Calculated properties

At the HSE level, NiV(BO3)2 (P-1) shows a largest absolute integrated magnetization in any Ni atomic sphere of 1.73 μB and a largest absolute integrated magnetization in any V atomic sphere of 0.82 μB.
At the HSE level, Zn₅Co₁₉O₃₂ (R3m) shows a largest absolute integrated magnetization in any Co atomic sphere of 2.48 μB.
At the HSE level, Sr₁₀Co₂Fe₃Mo₅O₃₀ (P1̄) shows a largest absolute integrated magnetization in any Fe atomic sphere of 3.55 μB and a largest absolute integrated magnetization in any Co atomic sphere of 2.63 μB.
According to HSE, wurtzite cobalt(II) oxide has a largest absolute integrated magnetization in any Co atomic sphere of 2.48 μB. In experiments on CoO (NaCl type), the ordered moment is 3.8 μB (for Co, low temperature, type 2 structure, moment 11.5 deg from [001], neutron diffraction).
At the HSE level, CoFeGe2O6 (C2/c) shows a largest absolute integrated magnetization in any Fe atomic sphere of 3.48 μB and a largest absolute integrated magnetization in any Co atomic sphere of 2.61 μB.
According to HSE, LiCrBr₄ (P2/m) has a largest absolute integrated magnetization in any Cr atomic sphere of 2.93 μB.
According to HSE, Tl₂CuCo₃F₁₂ (P1) has a largest absolute integrated magnetization in any Co atomic sphere of 3.17 μB, a largest absolute integrated magnetization in any Cu atomic sphere of 0.82 μB and a largest absolute integrated magnetization in any F atomic sphere of 0.15 μB.
At the HSE level, HfVF₆ (Fm3̄m) shows a largest absolute integrated magnetization in any V atomic sphere of 2.29 μB.
According to HSE, NiTeO2 (P1) has a largest absolute integrated magnetization in any Ni atomic sphere of 1.63 μB.
According to HSE, RbPa₂Se₅ (Immm) has a largest absolute integrated magnetization in any Pa atomic sphere of 0.52 μB.
At the HSE level, Li₅NiCl₈ (Cmmm) shows a largest absolute integrated magnetization in any Ni atomic sphere of 1.07 μB.
At the HSE level, Ti₂V₂O₇ (P1) shows a largest absolute integrated magnetization in any V atomic sphere of 1.42 μB and a largest absolute integrated magnetization in any O atomic sphere of 0.13 μB.
At the HSE level, C₁₀H₆CuN₄O₄ (P2₁/c) shows a largest absolute integrated magnetization in any Cu atomic sphere of 0.73 μB.
At the HSE level, Sr₂NiF₇ (P2₁/c) shows a largest absolute integrated magnetization in any Ni atomic sphere of 0.85 μB.
According to HSE, W₂O₅ (tungsten pentoxide) (P2/m) has a largest absolute integrated magnetization in any W atomic sphere of 0.46 μB.
At the HSE level, Sr₂Cu(HSeO₃)₂(SeO₃)₂ (P1̄) shows a largest absolute integrated magnetization in any Cu atomic sphere of 0.74 μB.
At the HSE level, CsMgRuCl₆ (P312) shows a largest absolute integrated magnetization in any Ru atomic sphere of 0.76 μB.
According to HSE, CaFeZrNbO7 (Cc) has a largest absolute integrated magnetization in any Fe atomic sphere of 4.03 μB and a largest absolute integrated magnetization in any O atomic sphere of 0.17 μB.
At the HSE level, CeU₂O₆ (P3̄m1) shows a largest absolute integrated magnetization in any U atomic sphere of 1.44 μB and a largest absolute integrated magnetization in any Ce atomic sphere of 0.66 μB.
At the HSE level, TlYVCl₆ (P3̄1c) shows a largest absolute integrated magnetization in any V atomic sphere of 2.51 μB.
According to HSE, K3(CO3)2 (Pnnm) has a largest absolute integrated magnetization in any O atomic sphere of 0.11 μB.
At the HSE level, Ag3IrCl2F6 (C2/m) shows a largest absolute integrated magnetization in any Ir atomic sphere of 0.81 μB and a largest absolute integrated magnetization in any F atomic sphere of 0.12 μB.
At the HSE level, K₃MnCl₅ (I4/mcm) shows a largest absolute integrated magnetization in any Mn atomic sphere of 4.30 μB.
According to HSE, orthorhombic perovskite sodium iron trifluoride has a largest absolute integrated magnetization in any Fe atomic sphere of 3.44 μB. As measured, NaFeF3 (Pnma) has an ordered moment of 4.25 μB (for Fe, at 2 K, by neutron diffraction, on a powder).